## Co<sub>2</sub>NPV<sub>3</sub> (#156)
r2SCAN results
cell volume per atom: 11.7 Å³ per atom

## Co<sub>3</sub>Ga<sub>2</sub>Mg (#123)
r2SCAN results
cell volume per atom: 12.5 Å³ per atom

## BeS<sub>1−x</sub>Se<sub>x</sub> (x = 0.754) (#216), substitutionally disordered alloy
r2SCAN results
cell volume per atom: 16.5 Å³ per atom

## Hf<sub>2</sub>KLaO<sub>6</sub> (#12)
MACE-MPA-0 (machine-learned potential) results
cell volume per atom: 19.1 Å³ per atom

## MoRu<sub>7</sub> (#187)
r²SCAN+D3(BJ) results
cell volume per atom: 13.6 Å³ per atom

## Cs<sub>3</sub>H<sub>6</sub>Rh (#225)
r2SCAN results
cell volume per atom: 18.9 Å³ per atom

## 2H-tungsten disulphide, +1.5% biaxial strain in the (0001) plane
GFN1-xTB (tight binding) results
remark: doubtful: it relaxed to a cell whose proportions differ from the given one's by over 8%
cell volume per atom: 17.5 Å³ per atom
expt.: unstrained WS2 (P63/mmc): volume 17.68 Å³/atom (diffraction)

## BiCaLaO<sub>6</sub>Sr (#7)
r2SCAN results
cell volume per atom: 14.9 Å³ per atom

## AgMg<sub>3</sub>Y<sub>4</sub> (#123)
PBEsol results
cell volume per atom: 25.5 Å³ per atom

## AlCo<sub>2</sub>Rh<sub>3</sub>S<sub>6</sub>Se<sub>2</sub> (#166)
r²SCAN+rVV10 results
cell volume per atom: 17.6 Å³ per atom

## KGaTe2 (I4/mcm)
r²SCAN+rVV10 results
cell volume per atom: 31.5 Å³ per atom

## Ca<sub>2</sub>CeN<sub>4</sub>Nb (#10)
r2SCAN results
cell volume per atom: 13.8 Å³ per atom